DFT results

crystal & symmetry & case & method & theoretical Eg [eV] & experiment \\
\hline
MgZn₂Se₃ & P3m1 & - & sX-LDA & 2.43 & - \\
C8H12N2O6 & P21/c & - & HSE06 & 4.04 & - \\
Ba2Bi2O5 & Ima2 & -1.5% biaxial strain in the (001) plane & HSE06 & 2.48 & - \\
Cr₂Ti₃Sb(PO₄)₆ & P1 & - & r²SCAN+U & 0.93 & - \\
Ni₇As₂Te & I4/mmm & - & HSE06 & 0.00 & - \\
MgSnSe₂ & P4/mmm & - & HSE06 & 0.00 & - \\
iridium sesquiselenide & R3̄c & - & HSE06 & 1.15 & - \\
delafossite copper(I) gallium oxide & - & - & HSE06 & 2.43 & band gap 2.55 eV (powder, optical absorption) \\